Simulation summary

Boltzmann equation in r²SCAN predicts that clinopyroxene MgGeO3 in C2/c has a relative coherence contribution to the lattice thermal conductivity at room temperature (BTE, r2SCAN) of 3.92 %, an anisotropy factor κ_lat(max)/κ_lat(min) at room temperature from the BTE with the r2SCAN meta-GGA of 1.83, a r2SCAN phonon thermal conductivity κph in the direction of poorest heat conduction at room temperature of 9.90 W/(m K), a r2SCAN BTE mode-averaged phonon linewidth normalized by frequency at room temperature of 1.12 % and an average lattice thermal conductivity at room temperature from the Boltzmann transport equation with r2SCAN of 12.72 W/(m K).

Boltzmann equation in r²SCAN gives Ge9O3N10 in P2_1/m a relative coherence contribution to the lattice thermal conductivity at room temperature (BTE, r2SCAN) of 2.02 %, a r2SCAN anisotropy ratio (max/min) of the lattice thermal conductivity κL at room temperature of 8.2, a r2SCAN phonon thermal conductivity κph in the direction of poorest heat conduction at room temperature of 5.22 W/(m K), a mode-averaged phonon linewidth normalized by frequency at room temperature with the r2SCAN meta-GGA of 0.6 % and an average lattice thermal conductivity at room temperature from the Boltzmann transport equation with r2SCAN of 19.52 W/(m K).

Boltzmann equation in r²SCAN predicts that weberite-type Y3TaO7 in C222_1 has a relative coherence contribution to the lattice thermal conductivity at room temperature (BTE, r2SCAN) of 26.95 %, an anisotropy factor κ_lat(max)/κ_lat(min) at room temperature from the BTE with the r2SCAN meta-GGA of 1.49, a lattice thermal conductivity along the least conductive direction at room temperature (BTE, r2SCAN) of 2.12 W/(m K), a r2SCAN BTE mode-averaged phonon linewidth normalized by frequency at room temperature of 4.24 % and an average lattice thermal conductivity at room temperature from the Boltzmann transport equation with r2SCAN of 2.48 W/(m K).

Boltzmann equation in r²SCAN predicts that ternary skutterudite Ge3Ir2Se3 in R-3 has a relative coherence contribution to the lattice thermal conductivity at room temperature (BTE, r2SCAN) of 2.00 %, an anisotropy factor κ_lat(max)/κ_lat(min) at room temperature from the BTE with the r2SCAN meta-GGA of 1.06, a lattice thermal conductivity along the least conductive direction at room temperature (BTE, r2SCAN) of 9.37 W/(m K), a r2SCAN BTE mode-averaged phonon linewidth normalized by frequency at room temperature of 0.40 % and an average lattice thermal conductivity at room temperature from the Boltzmann transport equation with r2SCAN of 9.76 W/(m K).

Boltzmann equation in r²SCAN gives chalcopyrite silver selenogallate a relative coherence contribution to the lattice thermal conductivity at room temperature (BTE, r2SCAN) of 14.80 %, an anisotropy factor κ_lat(max)/κ_lat(min) at room temperature from the BTE with the r2SCAN meta-GGA of 1.14, a lattice thermal conductivity along the least conductive direction at room temperature (BTE, r2SCAN) of 0.77 W/(m K), a r2SCAN BTE mode-averaged phonon linewidth normalized by frequency at room temperature of 5.08 % and an average κL (r2SCAN, 300 K) of 0.83 W/(m K). When AgGaSe2 (I-42d) is measured, the thermal conductivity is 1 W/(m K) (295 K).

Boltzmann equation in r²SCAN+rVV10 gives arsenopyrite-type OsAsS a relative coherence contribution to the lattice thermal conductivity at room temperature (BTE, r2SCAN) of 0.27 %, an anisotropy factor κ_lat(max)/κ_lat(min) at room temperature from the BTE with the r2SCAN meta-GGA of 1.19, a lattice thermal conductivity along the least conductive direction at room temperature (BTE, r2SCAN) of 29.92 W/(m K), a r2SCAN BTE mode-averaged phonon linewidth normalized by frequency at room temperature of 0.23 % and an average κ_lat (r2SCAN+vdW, 300 K) of 32.9 W/(m K).

Boltzmann equation in r²SCAN+rVV10 predicts that CuGeAsSe in R3m has a relative coherence contribution to the lattice thermal conductivity at room temperature (BTE, r2SCAN) of 1.00 % and a r2SCAN BTE mode-averaged phonon linewidth normalized by frequency at room temperature of 1.50 %.

Boltzmann equation in r²SCAN predicts that LaYO2(O2) in Cm has a relative coherence contribution to the lattice thermal conductivity at room temperature (BTE, r2SCAN) of 2.13 %, an anisotropy factor κ_lat(max)/κ_lat(min) at room temperature from the BTE with the r2SCAN meta-GGA of 1.36, a lattice thermal conductivity along the least conductive direction at room temperature (BTE, r2SCAN) of 6.88 W/(m K), a mode-averaged phonon linewidth normalized by frequency at room temperature with the r2SCAN meta-GGA of 1.9 % and an average κL (r2SCAN, 300 K) of 8.47 W/(m K).

Boltzmann equation in r²SCAN predicts that ordered Cd0.2Zn0.8S in P3m1 has a relative coherence contribution to the lattice thermal conductivity at room temperature (BTE, r2SCAN) of 1.64 %, an anisotropy factor κ_lat(max)/κ_lat(min) at room temperature from the BTE with the r2SCAN meta-GGA of 1.79, a r2SCAN phonon thermal conductivity κph in the direction of poorest heat conduction at room temperature of 7.30 W/(m K), a r2SCAN BTE mode-averaged phonon linewidth normalized by frequency at room temperature of 1.84 % and an average lattice thermal conductivity at room temperature from the Boltzmann transport equation with r2SCAN of 11.16 W/(m K).

Boltzmann equation in r²SCAN gives CdZn2S3 in Cc a relative coherence contribution to the lattice thermal conductivity at room temperature (BTE, r2SCAN) of 1.25 %, a r2SCAN anisotropy ratio (max/min) of the lattice thermal conductivity κL at room temperature of 1.14, a r2SCAN phonon thermal conductivity κph in the direction of poorest heat conduction at room temperature of 9.83 W/(m K), a mode-averaged phonon linewidth normalized by frequency at room temperature with the r2SCAN meta-GGA of 1.4 % and an average lattice thermal conductivity at room temperature from the Boltzmann transport equation with r2SCAN of 10.47 W/(m K).

Boltzmann equation in r²SCAN gives In2TeO6 in P42/mnm a relative coherence contribution to the lattice thermal conductivity at room temperature (BTE, r2SCAN) of 1.98 %, a r2SCAN anisotropy ratio (max/min) of the lattice thermal conductivity κL at room temperature of 1.06, a r2SCAN phonon thermal conductivity κph in the direction of poorest heat conduction at room temperature of 19.31 W/(m K), a mode-averaged phonon linewidth normalized by frequency at room temperature with the r2SCAN meta-GGA of 1.1 % and an average lattice thermal conductivity at room temperature from the Boltzmann transport equation with r2SCAN of 19.71 W/(m K).

Boltzmann equation in r²SCAN predicts that Y4SnN3 in P63/mmc has a relative coherence contribution to the lattice thermal conductivity at room temperature (BTE, r2SCAN) of 2.54 % and a mode-averaged phonon linewidth normalized by frequency at room temperature with the r2SCAN meta-GGA of 1.2 %.

Boltzmann equation in r²SCAN predicts that TlHoTe4 in P4/nbm has a relative coherence contribution to the lattice thermal conductivity at room temperature (BTE, r2SCAN) of 17.12 %, an anisotropy factor κ_lat(max)/κ_lat(min) at room temperature from the BTE with the r2SCAN meta-GGA of 3.01, a lattice thermal conductivity along the least conductive direction at room temperature (BTE, r2SCAN) of 0.26 W/(m K), a r2SCAN BTE mode-averaged phonon linewidth normalized by frequency at room temperature of 4.06 % and an average κL (r2SCAN, 300 K) of 0.60 W/(m K).

Boltzmann equation in r²SCAN predicts that Mg2ZnSe2S in Cmc2_1 has a relative coherence contribution to the lattice thermal conductivity at room temperature (BTE, r2SCAN) of 1.28 %, an anisotropy factor κ_lat(max)/κ_lat(min) at room temperature from the BTE with the r2SCAN meta-GGA of 1.13, a r2SCAN phonon thermal conductivity κph in the direction of poorest heat conduction at room temperature of 9.80 W/(m K), a r2SCAN BTE mode-averaged phonon linewidth normalized by frequency at room temperature of 1.10 % and an average lattice thermal conductivity at room temperature from the Boltzmann transport equation with r2SCAN of 10.56 W/(m K).

Boltzmann equation in r²SCAN gives ilmenite-type ZnTiO3 in R-3 a relative coherence contribution to the lattice thermal conductivity at room temperature (BTE, r2SCAN) of 9.06 %, an anisotropy factor κ_lat(max)/κ_lat(min) at room temperature from the BTE with the r2SCAN meta-GGA of 1.22, a lattice thermal conductivity along the least conductive direction at room temperature (BTE, r2SCAN) of 5.35 W/(m K), a r2SCAN BTE mode-averaged phonon linewidth normalized by frequency at room temperature of 3.19 % and an average κL (r2SCAN, 300 K) of 6.15 W/(m K).

Boltzmann equation in r²SCAN+rVV10 gives In2Te2Se in Cc a relative coherence contribution to the lattice thermal conductivity at room temperature (BTE, r2SCAN) of 3.94 %, an anisotropy factor κ_lat(max)/κ_lat(min) at room temperature from the BTE with the r2SCAN meta-GGA of 1.67, a lattice thermal conductivity along the least conductive direction at room temperature (BTE, r2SCAN) of 1.33 W/(m K), a r2SCAN BTE mode-averaged phonon linewidth normalized by frequency at room temperature of 1.85 % and an average κ_lat (r2SCAN+vdW, 300 K) of 1.78 W/(m K).